Na2Pb3S4 [C2/m], (31-2) surface / r²SCAN+rVV10 / surface energy γ: 0.3 J m-2
tetragonal SrPtGa2Pb [I4mm, tetragonal], at p = 10 GPa / DFT (r2SCAN) / calculated band-gap energy: 0.0 eV
orthorhombic Ba2FeSbS5(011) surface [Pnma, orthorhombic], top layer BaS, then SbS2, from the bulk band edges / hybrid DFT (HSE06) / surface ionisation energy: 5.0 eV
monoclinic CsAg(NO3)2 [C2/m, monoclinic] / r²SCAN shifted to the HSE06 gap / direct absorption onset at α = 1 μm⁻¹: 4.64 eV / calculated energy difference ΔE (absorption onset minus band gap): 0.15 eV / linear absorption coefficient (direct transitions, 589 nm): 0.00 per μm / η_max of an ideal 0.5 μm thick solar cell (direct transitions only): 0.0 %
orthorhombic Y7Co2S2 [Imm2, orthorhombic] / DFT (r2SCAN) / mean Y Bader volume: 20.1 Å^3 / mean Co Bader volume: 33.0 Å^3 / mean S Bader volume: 28.3 Å^3
monoclinic Rb3PuO4 [P2/c, monoclinic] / DFT (r2SCAN) / electron effective mass mn* (density of states): 23 m₀ / effective conduction band density of states (300 K): 2.7e+21 cm⁻³ / ΔE to next CB (same spin): 0.05 eV / effective hole mass: 12 m₀ / m*_DOS,h: 7.3 m₀ / effective density of states at the valence band edge at room temperature: 4.9e+20 cm⁻³
rhombohedral YTiN2 [R-3m, rhombohedral] / DFT (r2SCAN) / crystallographic density Dx: 5.83 g cm⁻³ / energy above the convex hull of competing phases: 120 meV atom⁻¹ / cohesive energy per atom: 6.43 eV/atom / DOS(EF): 0.33 per eV per atom
hexagonal Y5Te3 [P63/mcm, hexagonal] / r²SCAN+rVV10 / stiffness coefficient c11: 122 GPa / stiffness coefficient c12: 57.3 GPa / stiffness coefficient c13: 32.0 GPa / stiffness coefficient c33: 138 GPa / stiffness coefficient c44: 22.4 GPa
monoclinic Tl2PaCl6 [P21/c, monoclinic] / r²SCAN+rVV10 / minimum protactinium–chlorine bond distance d_min: 2.64 Å / minimum thallium–chlorine bond distance d_min: 3.21 Å
monoclinic KTbGeS4 [P21, monoclinic] / r²SCAN+rVV10 and r²SCAN (remark: signs depend on the cell's orientation) / piezoelectric matrix element e34 (stress-charge form): -0.06 C/m² / piezoelectric matrix element e36 (stress-charge form): 0.03 C/m²
tetragonal NaTlZn2F6 [P4/mmm, tetragonal] / DFT (r2SCAN) / formation energy relative to the convex hull: 36 meV atom⁻¹ / cohesive energy per atom: 3.66 eV/atom / crystallographic density Dx: 5.92 g cm⁻³ / DFT+SOC formation energy: -2.503 eV/atom
44.2Y2O3·22.5Lu2O3·33.3HfO2 glass / r²SCAN+rVV10 (remark: a learned potential made the glass) / site-averaged Hf Born charge: 4.73 e / site-averaged Lu Born charge: 3.59 e / site-averaged O Born charge: -2.43 e / site-averaged Y Born charge: 3.75 e
hexagonal YPt3Zn2 [P63/mmc, hexagonal] / DFT (r2SCAN) / shear modulus of elasticity: 45.1 GPa / elastic modulus: 123 GPa / Poisson's ratio (μ): 0.36 / crystallographic density Dx: 13.2 g cm⁻³ / inverse volume compressibility: 146 GPa / universal elastic anisotropy index: 0.13
orthorhombic Ti4ZnSn [Pmmn, orthorhombic] / DFT (r2SCAN) / per-atom electron population of the occupied Ti(3d) states: 3.0 / EF-referenced center of mass of the occupied Ti 3d partial DOS: -1.29 eV / per-atom electron population of the occupied Zn(3d) states: 9.9 / EF-referenced center of mass of the occupied Zn 3d partial DOS: -7.33 eV / per-atom electron population of the occupied Sn(5s) states: 1.4 / EF-referenced center of mass of the occupied Sn 5s partial DOS: -8.28 eV
tetragonal potassium metagallate (KGaO2) [I-42d, tetragonal] / SevenNet-0 (machine-learned potential) (remark: without LO-TO splitting) / maximum zone-center phonon frequency (no LO-TO splitting): 719 cm^-1
triclinic Na2Cu3Ge4O12 [P-1, triclinic], at T = 300 K / DFT (r2SCAN) / median speed of the phonons responsible for heat conduction along the hardest heat-flow direction: 1.1 km s⁻¹ / median τph (heat carriers, lowest-κ direction): 5.6 ps
hexagonal La2PtAs2 [P63/mmc, hexagonal] / hybrid DFT (HSE06) / calculated energy gap including spin-orbit interaction: 0.00 eV
triclinic AsTeS2 [P1, triclinic] / hybrid DFT (HSE06) / calculated direct band gap: 2.47 eV
LaY3Ag4 [P4/mmm] / DFT (r2SCAN) / mean La Bader volume: 25.1 Å^3 / mean Y Bader volume: 17.2 Å^3 / mean Ag Bader volume: 30.3 Å^3
monoclinic monocalcium aluminate (CaAl2O4) [P21/m, monoclinic] / DD-r²SCANH / calculated band-gap energy: 8.7 eV
triclinic C12H10O16Tb2 [P-1, triclinic] / r²SCAN+rVV10 / formation energy per atom: -1.3 eV/atom
triclinic ZnAl2Se3S [P1, triclinic], at T = 600 K / DFT (r2SCAN) / wavenumber below which vibrational modes carry 50% of the heat current: 45 cm^-1 / wavenumber below which vibrational modes carry 90% of the heat current: 74 cm^-1
BiSb3 [R-3m] / r²SCAN+rVV10 / modulus of the antimony nuclear quadrupole coupling e²Qq/h: 106 MHz / highest zero-field quadrupole resonance frequency of the Sb nuclei: 29.9 MHz
monoclinic AgP3O6 [P2/m, monoclinic] / hybrid DFT (HSE06) / calculated band-gap energy: 2.1 eV
NbPTe3Se [P4/nmm] / r²SCAN+rVV10 / formation energy per atom: -0.2 eV/atom
orthorhombic MoOF2 [Immm, orthorhombic] / r²SCAN+U+rVV10 / single-layer total magnetization: 2 μB per formula unit / single-layer thickness (outermost atoms, center to center): 2.53 Å / repeat distance per layer in the bulk: 4.19 Å / minimum interlayer atom–atom distance: 2.92 Å
orthorhombic Ca2Rh4Sn3 [Cmce, orthorhombic] / DFT (r2SCAN) / plasma energy: 2.61 eV / vF,rms: 3.68 ×10⁵ m/s / ρλ: 28.1 ×10⁻¹⁶ Ω m² / minimum plasma energy ħω_p: 2.51 eV / largest principal value of ωp: 2.72 eV / best-axis ρλ: 27.1 ×10⁻¹⁶ Ω m²
tetragonal YPtAl3 [I4mm, tetragonal] / DFT (r2SCAN) / reflectance at a wavelength of 450 nm: 53 % / reflectance at a wavelength of 550 nm: 56 % / reflectance at a wavelength of 633 nm: 57 % / reflectance at a wavelength of 650 nm: 57 %
hexagonal Mn3Sn [P63/mmc, hexagonal] / DFT (r2SCAN) / logarithmic volume derivative of the magnetic moment: 0.57 / inverse volume compressibility: 76.3 GPa [experimental value: bulk modulus = 64.5 GPa (hexagonal kagome, antiferromagnetic, single crystal, 300 K, resonant ultrasound spectroscopy)]
cubic LiMgHgAs [F-43m, cubic] / PET-OMat-S (machine-learned potential) / formation energy per atom: -0.4 eV/atom
tetragonal digallium pentatelluride (Ga2Te5) [I4/m, tetragonal] / HSEsol / calculated direct band gap: 1.50 eV / calculated energy gap including spin-orbit interaction: 1.40 eV / crystallographic density Dx: 6.01 g cm⁻³ / energy above the convex hull of competing phases: -13 meV atom⁻¹ [experimental value: density = 5.85 g/cm³ (tetragonal, single crystal, directly measured density); Ga2Te5 (I4/m): smallest direct gap = 1.36 eV (film, optical absorption corrected for scattering)]
orthorhombic LaH2At [Pmmn, orthorhombic] / DFT (r2SCAN) / calculated direct band gap: 2.78 eV / calculated energy gap including spin-orbit interaction: 1.80 eV / calculated direct gap Eg,dir with spin-orbit coupling included: 2.20 eV